Calculated properties

Within PET-OMAD-S (machine-learned potential), orthorhombic osmium disulfide in Pnnm is found to have a Hill shear modulus of 116.6 GPa, an isotropic Young's modulus in the Voigt–Reuss–Hill (VRH) scheme of 284.7 GPa, a Poisson's ratio νH in the Hill approximation of 0.220, a polycrystalline P-wave velocity of 5.934 km s⁻¹, an isotropic aggregate VS of 3.554 km s⁻¹ and a Debye characteristic temperature from elastic data of 472.1 K.
SrBi in P63/mmc was studied in r²SCAN, where its quasi-static Q_LSPR (−ε1/ε2) at 555 nm equals 0.00, its R at 555 nm equals 42 % and its reflectance difference between polarizations at 555 nm equals 25 points.
Within GFN1-xTB (tight binding), orthorhombic B3P2As in Imm2 is found to have a calculated largest eigenvalue gap in the neighborhood of the Fermi level of 1.775 eV and a calculated ε(lowest unoccupied) − ε(highest occupied) of 1.775 eV.
Within vdW-DF2, cubic LiGa in Fd-3m is found to have a lowest zone-centre optic mode frequency (negative when imaginary) of 147.6 cm-1.
Within PBEsol, ScRu2Zn in Fm-3m is found to have a mass per unit volume of 8.99 g/cc and a N(EF) of 0.92 per eV per atom.
Within PBEsol, tetragonal BaFBr in P4/nmm (on the lattice of BaFCl) is found to have an effective mass of electrons of 0.48 mₑ.
Within r2SCAN+rVV10, cubic CoCuRh4O8 in F-43m is found to have a highest spin moment of any atom of 2.569 μ_B.
Within r²SCAN, orthorhombic Li4TaN3 in Ibca is found to have a mass per unit volume of 5.00 g/cc, an energy relative to competing phases of -32 meV/atom and an E_coh of 4.63 eV/atom.
trigonal Sc2GaN3 in P-3m1 was studied in PBE, where its heat of formation equals -1.26 eV/atom.
chalcopyrite copper gallium disulfide was studied in PBEsol, where its Hill shear modulus equals 37.99 GPa, its isotropic Young's modulus in the Voigt–Reuss–Hill (VRH) scheme equals 99.58 GPa, its elastic constant C11 equals 118.5 GPa, its elastic constant C12 equals 71.57 GPa and its elastic constant C13 equals 72.21 GPa.
Within PBE+D3(BJ), hexagonal NbSeTe in P63mc is found to have a mass per unit volume of 7.064 g/cc, an average nearest-neighbor distance of 2.658 Å, a cell parameter a of 3.519 Å, a unit cell dimension c of 13.13 Å and an average of the 6 shortest interatomic distances from the Nb site of 2.693 Å.
In experiments on unstrained AlP (F-43m), the band gap is 2.43 eV. Within LDA, zinc-blende AlP in F-43m (+2.4% uniaxial strain along [001], other dimensions held) is found to have a calculated VBM–CBM gap of 1.39 eV.
CsHgScI6 in R3 was studied in r2SCAN+rVV10, where its net spin moment equals 0.00 Bohr magnetons per atom.
Within r²SCAN, orthorhombic Y2Co2In in Cmmm is found to have a mean atomic volume of 21.1 Å^3/atom.
Within r²SCAN, CsFeCdAs2 in P4/nmm is found to have a maximum atomic magnetic moment μ_max of 2.99 μ_B, a magnetization of 0.00 T, a Fermi-level spin polarization magnitude of 0.0 % and an energy of the lowest non-ferromagnetic order relative to the ferromagnetic state of -307 meV per magnetic atom.
Measurements on TiGa3 (I4/mmm) find a volume of 15.75 Å³/atom (diffraction). Within MACE-MPA-0 (machine-learned potential), tetragonal TiGa3 in P4/mmm is found to have a mean atomic volume of 17.3 Å^3/atom.